## Ba2CaB2S6 (C2/m, no. 12)
DFT-r2SCAN results
bulk over shear modulus: 2.31
longitudinal sound speed: 4.50 km/s
transverse sound speed: 2.36 km/s
mean sound speed: 2.64 km/s
Debye temperature: 272 K
minimum lattice thermal conductivity: 0.61 W/(m K)

## NH4AsO2 (P21/c)
r2SCAN+rVV10 results
bulk over shear modulus: 1.63
longitudinal sound speed: 4.07 km/s
transverse sound speed: 2.37 km/s
mean sound speed: 2.63 km/s
Debye temperature: 373 K
minimum lattice thermal conductivity: 1.1 W/(m K)

## C6H8N2O6 (P-1, no. 2)
r2SCAN+rVV10 results
bulk over shear modulus: 2.47
longitudinal sound speed: 4.29 km/s
transverse sound speed: 2.20 km/s
mean sound speed: 2.46 km/s
Debye temperature: 353 K
minimum lattice thermal conductivity: 1.1 W/(m K)

## Fe3PtAl4 (P4/mmm, no. 123)
DFT-r2SCAN results
remark: metallic, and in good metals electrons carry most of the heat
bulk over shear modulus: 1.57
longitudinal sound speed: 5.77 km/s
transverse sound speed: 3.39 km/s
mean sound speed: 3.75 km/s
Debye temperature: 478 K
minimum lattice thermal conductivity: 1.3 W/(m K)

## ScMg3Co8 (P3m1, no. 156)
DFT-r2SCAN results
remark: metallic, and in good metals electrons carry most of the heat
bulk over shear modulus: 2.63
longitudinal sound speed: 5.65 km/s
transverse sound speed: 2.84 km/s
mean sound speed: 3.18 km/s
Debye temperature: 400 K
minimum lattice thermal conductivity: 1.1 W/(m K)

## LaAu (Pnma)
DFT-r2SCAN results
remark: metallic, and in good metals electrons carry most of the heat
bulk over shear modulus: 3.90
longitudinal sound speed: 3.08 km/s
transverse sound speed: 1.35 km/s
mean sound speed: 1.52 km/s
Debye temperature: 150 K
minimum lattice thermal conductivity: 0.35 W/(m K)

## CoIr4Ga5 (P4/mmm)
DFT-r2SCAN results
remark: metallic, and in good metals electrons carry most of the heat
bulk over shear modulus: 2.76
longitudinal sound speed: 4.85 km/s
transverse sound speed: 2.40 km/s
mean sound speed: 2.69 km/s
Debye temperature: 337 K
minimum lattice thermal conductivity: 0.95 W/(m K)

## SrLaPd (Cmcm, no. 63)
r2SCAN+rVV10 results
remark: metallic, and in good metals electrons carry most of the heat
bulk over shear modulus: 2.61
longitudinal sound speed: 2.92 km/s
transverse sound speed: 1.47 km/s
mean sound speed: 1.65 km/s
Debye temperature: 151 K
minimum lattice thermal conductivity: 0.31 W/(m K)

## KTl2VSe4 (I-42m)
r2SCAN+rVV10 results
bulk over shear modulus: 3.30
longitudinal sound speed: 2.44 km/s
transverse sound speed: 1.13 km/s
mean sound speed: 1.28 km/s
Debye temperature: 124 K
minimum lattice thermal conductivity: 0.28 W/(m K)

## La2IrAuC (P4/mmm, no. 123)
DFT-r2SCAN results
remark: metallic, and in good metals electrons carry most of the heat
bulk over shear modulus: 2.52
longitudinal sound speed: 4.05 km/s
transverse sound speed: 2.06 km/s
mean sound speed: 2.31 km/s
Debye temperature: 244 K
minimum lattice thermal conductivity: 0.57 W/(m K)

## SrLa2Pd4Ge4 (Immm, no. 71)
DFT-r2SCAN results
remark: metallic, and in good metals electrons carry most of the heat
bulk over shear modulus: 2.96
longitudinal sound speed: 4.20 km/s
transverse sound speed: 2.03 km/s
mean sound speed: 2.28 km/s
Debye temperature: 244 K
minimum lattice thermal conductivity: 0.59 W/(m K)

## Y2Cu3Ga4Al (P-4m2, no. 115)
DFT-r2SCAN results
remark: metallic, and in good metals electrons carry most of the heat
bulk over shear modulus: 1.91
longitudinal sound speed: 5.13 km/s
transverse sound speed: 2.85 km/s
mean sound speed: 3.18 km/s
Debye temperature: 367 K
minimum lattice thermal conductivity: 0.91 W/(m K)

## SrV3O7 (Pnma, no. 62)
r2SCAN+U results
bulk over shear modulus: 1.39
longitudinal sound speed: 4.58 km/s
transverse sound speed: 2.78 km/s
mean sound speed: 3.07 km/s
Debye temperature: 382 K
minimum lattice thermal conductivity: 0.98 W/(m K)

## Sr2Cu3AgGe4 (P-4m2, no. 115)
DFT-r2SCAN results
remark: metallic, and in good metals electrons carry most of the heat
bulk over shear modulus: 2.11
longitudinal sound speed: 4.35 km/s
transverse sound speed: 2.34 km/s
mean sound speed: 2.62 km/s
Debye temperature: 291 K
minimum lattice thermal conductivity: 0.70 W/(m K)

## SrIr2 (P63/mmc)
DFT-r2SCAN results
remark: metallic, and in good metals electrons carry most of the heat
bulk over shear modulus: 2.50
longitudinal sound speed: 4.24 km/s
transverse sound speed: 2.17 km/s
mean sound speed: 2.43 km/s
Debye temperature: 271 K
minimum lattice thermal conductivity: 0.67 W/(m K)
measured: SrIr2 (Fd-3m): Debye temperature 180 K (calorimetric, T³ term of the low-temperature heat capacity)

## CH8N4O4S (P-1, no. 2)
r2SCAN+rVV10 results
bulk over shear modulus: 2.13
longitudinal sound speed: 4.35 km/s
transverse sound speed: 2.34 km/s
mean sound speed: 2.61 km/s
Debye temperature: 382 K
minimum lattice thermal conductivity: 1.2 W/(m K)